Calculated properties

Calculations on Ti7MnAl24 (space group Pm-3m) with r²SCAN yield a volume of 15.4 Å³ per atom.
Calculations on La10Ga3Ge3 (space group P-62m) with r²SCAN yield a volume of 31.2 Å³ per atom.
With r²SCAN+rVV10, we obtain for NF3 (space group R3c) a volume of 13.7 Å³ per atom.
With r²SCAN+U, we obtain for Ba4Mn4MoO3(PO4)(P2O7)3 (space group P1) a volume of 13.6 Å³ per atom.
Calculations on Li3TaSSe3 (space group R3m) with PBEsol yield a volume of 29.2 Å³ per atom.
With r²SCAN, we obtain for intermetallic NbCo4Au (space group F-43m) a volume of 12.9 Å³ per atom.
Calculations on the zinc manganese oxide ZnMnO2 (space group P3m1) with r²SCAN+U yield a volume of 12.5 Å³ per atom.
With PET-OMat-S (machine-learned potential), we obtain for the copper silver boride Cu2AgB (space group R3m) a volume of 12.3 Å³ per atom.
With r²SCAN, we obtain for intermetallic Ru2MnAl (space group Fm-3m) a volume of 13.1 Å³ per atom.
With r²SCAN+rVV10, we obtain for C13H18N4S (space group P-1) a volume of 9.1 Å³ per atom.
Calculations on BaSrC2O6 (space group P21/m) with r²SCAN+rVV10 yield a volume of 14.3 Å³ per atom.
With r²SCAN+U, we obtain for NaNd2FeO6 (space group P21) a volume of 13.0 Å³ per atom.
With r²SCAN+U, we obtain for the nickel oxide Ni6O7 (space group P-1) a volume of 9.5 Å³ per atom.
With r²SCAN, we obtain for the rhodium zinc antimonide Rh3Zn2Sb (space group P-3m1) (+2% uniaxial strain along [11-20]) a volume of 14.6 Å³ per atom.
Calculations on intermetallic V2RhPd (space group P4/mmm) with HISS yield a volume of 13.4 Å³ per atom.
Calculations on intermetallic NbPd6Pt2 (space group C2/m) with r²SCAN yield a volume of 15.2 Å³ per atom.
With PBEsol, we obtain for Sn4SiGe5 (space group Imm2) (-2% biaxial strain in the (010) plane) a volume of 26.4 Å³ per atom.
With PET-OMat-S (machine-learned potential), we obtain for In (space group I4/mmm) (remark: doubtful) a volume of 27.7 Å³ per atom. In experiments on it, the volume is 25.49 Å³/atom (diffraction).
With revPBE+D3, we obtain for clinopyroxene CaMgSi2O6 a volume of 11.0 Å³ per atom. In the lab, it shows a volume of 10.98 Å³/atom (diffraction).
Calculations on the barium tungsten oxide Ba3W2O9 (space group R-3c) with r²SCAN yield a volume of 14.9 Å³ per atom. Experiment gives it a volume of 14.80 Å³/atom (diffraction).
With r²SCAN, we obtain for rock-salt YS (space group Fm-3m) a volume of 21.1 Å³ per atom. In experiments on it, the volume is 20.65 Å³/atom (diffraction).
Calculations on Ba2CdSeO6 (space group Fm-3m) with MACE-MPA-0+D3(BJ) (machine-learned potential) yield a volume of 14.0 Å³ per atom.
Calculations on InSbSeTe2 (space group C2/m) (+1% uniaxial strain along [010]) with BEEF-vdW yield a volume of 32.8 Å³ per atom.
With r²SCAN+rVV10, we obtain for BaGa2SiS6 (space group P1) a volume of 22.7 Å³ per atom.
Calculations on mitrofanovite Pt3Te4 (space group R-3m) with SOGGA yield a volume of 22.6 Å³ per atom. When it is measured, the volume is 23.21 Å³/atom (diffraction).
With r²SCAN, we obtain for intermetallic Mg2RuSn (space group Fm-3m) a volume of 17.9 Å³ per atom.
Calculations on intermetallic SrCaPtCu (space group F-43m) with BLYP yield a volume of 25.0 Å³ per atom.
Calculations on the cesium gold hydride Cs4AuH3 (space group Pmm2) with r²SCAN yield a volume of 37.4 Å³ per atom.
With PBEsol, we obtain for SrPdAgAsSb (space group P4/nmm) a volume of 22.4 Å³ per atom.
Calculations on the silver thallium tin fluoride AgTlSnF6 (space group P312) with SevenNet-l3i5 (machine-learned potential) yield a volume of 20.4 Å³ per atom.
With HSE06, we obtain for the copper zirconium selenide Cu4ZrSe4 (space group I-42m) a volume of 21.4 Å³ per atom.
With r²SCAN+rVV10, we obtain for the potassium lithium cadmium selenide KLiCdSe2 (space group P3m1) a volume of 25.7 Å³ per atom.